Calculated properties

1. NbV in Pm-3m: DFT (PBEsol) isotropically averaged linear thermal expansion coefficient (TEC) at room temperature 7.908 ppm/°C, Grüneisen coefficient at a temperature of 300 K 1.647, heat capacity at constant pressure (300 K) 50.02 J/(mol K), entropy at 298.15 K 67.04 J/(mol K)
2. Ca₂PI in R3̄m: PET-OMAD-S (machine-learned potential) isotropically averaged linear thermal expansion coefficient (TEC) at room temperature 21.80 ppm/°C, Grüneisen coefficient at a temperature of 300 K 1.583, heat capacity at constant pressure (300 K) 97.44 J/(mol K), entropy at 298.15 K 148.24 J/(mol K)
3. rock-salt CaSe in Fm-3m, at 2 GPa: DFT (PBEsol) isotropically averaged linear thermal expansion coefficient (TEC) at room temperature 12.49 ppm/°C, Grüneisen coefficient at a temperature of 300 K 1.406, heat capacity at constant pressure (300 K) 48.04 J/(mol K), entropy at 298.15 K 67.36 J/(mol K) [measured: CaSe (B1, Fm-3m) at ambient pressure: heat capacity 48.1 J/(mol K) (298.15 K), standard entropy 67 J/(mol K) (298.15 K)]
4. YPtSb in F-43m: DFT (PBEsol) isotropically averaged linear thermal expansion coefficient (TEC) at room temperature 9.450 ppm/°C, Grüneisen coefficient at a temperature of 300 K 1.825, heat capacity at constant pressure (300 K) 73.17 J/(mol K), entropy at 298.15 K 115.14 J/(mol K)
5. RuPd3 in Pm-3m: PET-OMAD-S (machine-learned potential) isotropically averaged linear thermal expansion coefficient (TEC) at room temperature 11.28 ppm/°C, Grüneisen coefficient at a temperature of 300 K 2.726, heat capacity at constant pressure (300 K) 97.48 J/(mol K), entropy at 298.15 K 133.44 J/(mol K)
6. fcc Rh: PET-OMAD-S (machine-learned potential) isotropically averaged linear thermal expansion coefficient (TEC) at room temperature 8.341 ppm/°C, Grüneisen coefficient at a temperature of 300 K 2.387, heat capacity at constant pressure (300 K) 23.81 J/(mol K), entropy at 298.15 K 29.71 J/(mol K) [measured: linear thermal expansion coefficient 8.5 10⁻⁶/K (fcc, 293 to 373 K), Grüneisen parameter 2.2 (fcc), heat capacity 5.98 cal/(mol K) (fcc, 298 K), standard entropy 31.5 J/(mol K) (298 K)]
7. rock-salt NaBr in Fm-3m: PET-OMAD-S (machine-learned potential) isotropically averaged linear thermal expansion coefficient (TEC) at room temperature 40.69 ppm/°C, Grüneisen coefficient at a temperature of 300 K 1.658, heat capacity at constant pressure (300 K) 51.56 J/(mol K), entropy at 298.15 K 86.88 J/(mol K) [measured: linear thermal expansion coefficient 42 10⁻⁶/K (300 K), Grüneisen parameter 1.56, heat capacity 51.4 J/(mol K) (298.15 K, evaluated compilation), standard entropy 86.82 J/(mol K) (B1, 298 K)]
8. AlBP₂ in P4̄m2: DFT (LDA) isotropically averaged linear thermal expansion coefficient (TEC) at room temperature 3.342 ppm/°C, Grüneisen coefficient at a temperature of 300 K 0.602, heat capacity at constant pressure (300 K) 73.76 J/(mol K), entropy at 298.15 K 63.88 J/(mol K)
9. face-centered cubic Ir, at 12 gigapascals: DFT (PBEsol) isotropically averaged linear thermal expansion coefficient (TEC) at room temperature 5.117 ppm/°C, Grüneisen coefficient at a temperature of 300 K 2.339, heat capacity at constant pressure (300 K) 24.59 J/(mol K), entropy at 298.15 K 33.52 J/(mol K) [measured: Ir (Fm-3m) at ambient pressure: linear thermal expansion coefficient 6.8 10⁻⁶/K (293 K), Grüneisen parameter 1.97, heat capacity 25.8 J/(mol K) (293 K, listed as c_v), standard entropy 35.505 J/(mol K) (298.15 K)]
10. B2 CoAl: DFT (PBEsol) isotropically averaged linear thermal expansion coefficient (TEC) at room temperature 9.189 ppm/°C, Grüneisen coefficient at a temperature of 300 K 1.673, heat capacity at constant pressure (300 K) 43.92 J/(mol K), entropy at 298.15 K 41.94 J/(mol K) [measured: standard entropy 54.4 J/(mol K) (cubic, 298 K)]
11. BN in F4̄3m: PET-OMAD-S (machine-learned potential) isotropically averaged linear thermal expansion coefficient (TEC) at room temperature 1.798 ppm/°C, Grüneisen coefficient at a temperature of 300 K 0.812, heat capacity at constant pressure (300 K) 17.082 J/(mol K), entropy at 298.15 K 7.310 J/(mol K) [measured: linear thermal expansion coefficient 4.7 10⁻⁶/K (cubic, 298 to 1173 K), heat capacity 16 J/(mol K) (zincblende); BN (P63/mmc): standard entropy 15 J/(mol K) (298.15 K, evaluated compilation)]
12. In₄AsN₃ in P4̄3m: DFT (PBEsol) isotropically averaged linear thermal expansion coefficient (TEC) at room temperature 5.089 ppm/°C, Grüneisen coefficient at a temperature of 300 K 0.818, heat capacity at constant pressure (300 K) 170.96 J/(mol K), entropy at 298.15 K 222.72 J/(mol K)